Calculated properties

At the DFT-r2SCAN level, MoZn6 (space group Fm-3m) shows an incompressibility of 107 GPa.

According to DFT-r2SCAN, As4CaGa2Si (space group I-42m) has an incompressibility of 59 GPa.

At the r²SCAN+U level, Ba2O8V2Zn (space group P2_1/c) shows an incompressibility of 66 GPa.

At the DFT-r2SCAN level, Cu4Zn8Sn (space group I4/mmm) shows an incompressibility of 102 GPa.

At the DFT-r2SCAN level, NaLuS2 (space group R-3m) shows an incompressibility of 52 GPa.

At the r²SCAN+rVV10 level, Tl2SnSb2S6 (space group P-3) shows an incompressibility of 36 GPa.

According to r²SCAN+rVV10, AgP2S6Sc (space group P-31c) has an incompressibility of 31 GPa.

At the DFT-PBEsol level, MnRu2Sc2Sn (space group P-3m1) shows an incompressibility of 147 GPa.

At the DFT-r2SCAN level, AlCHfTa (space group P-6m2) shows an incompressibility of 177 GPa.

At the r²SCAN+rVV10 level, C6H6BrClKNO3S (space group P21/c) shows an incompressibility of 16 GPa.

According to DFT-r2SCAN, NaLa2TaO6 (space group P21/c) has an incompressibility of 109 GPa.

At the DFT-r2SCAN level, MnNiRhGa (space group F-43m) shows an incompressibility of 183 GPa.

According to DFT-r2SCAN, Al3GaGe2W3 (space group C2) has an incompressibility of 185 GPa.

When FeTiO3 (R-3) is measured, the bulk modulus is 177 GPa (ilmenite, single crystal, isothermal, K' assumed 4, diamond anvil cell XRD). At the PBE+D3, under hydrostatic pressure level, ilmenite FeTiO3 (space group R-3) shows an incompressibility of 191 GPa.

According to r²SCAN+rVV10, Ga2SSeTe (space group Cc) has an incompressibility of 33 GPa.

At the r²SCAN+U level, BiFeO4 (space group P2/c) shows an incompressibility of 166 GPa.

At the DFT-r2SCAN level, WPt4Cu3 (space group I4/mmm) shows an incompressibility of 228 GPa.

At the DFT-r2SCAN level, BaGa2Pd5 (space group Immm) shows an incompressibility of 100 GPa.

As measured, WB (I41/amd) has a bulk modulus of 381 GPa (powder, radial X-ray diffraction in a diamond anvil cell to 36 GPa). At the revTPSS level, α-WB (space group I41/amd) shows an incompressibility of 367 GPa.

At the PET-MAD-S 1.6 (machine-learned potential) level, Br12Ir2KNa2Rb3 (space group Cm) shows an incompressibility of 11 GPa.

At the r²SCAN+rVV10 level, C12H16FeN2O8 (space group C2/m) shows an incompressibility of 20 GPa.

At the DFT-r2SCAN level, CaMg2Ni9 (space group R-3m) shows an incompressibility of 137 GPa.

At the DFT-r2SCAN level, N2Nb3 (space group R-3c) shows an incompressibility of 287 GPa.

According to r²SCAN+rVV10, AgGaHg2S2Se2 (space group Cm) has an incompressibility of 49 GPa.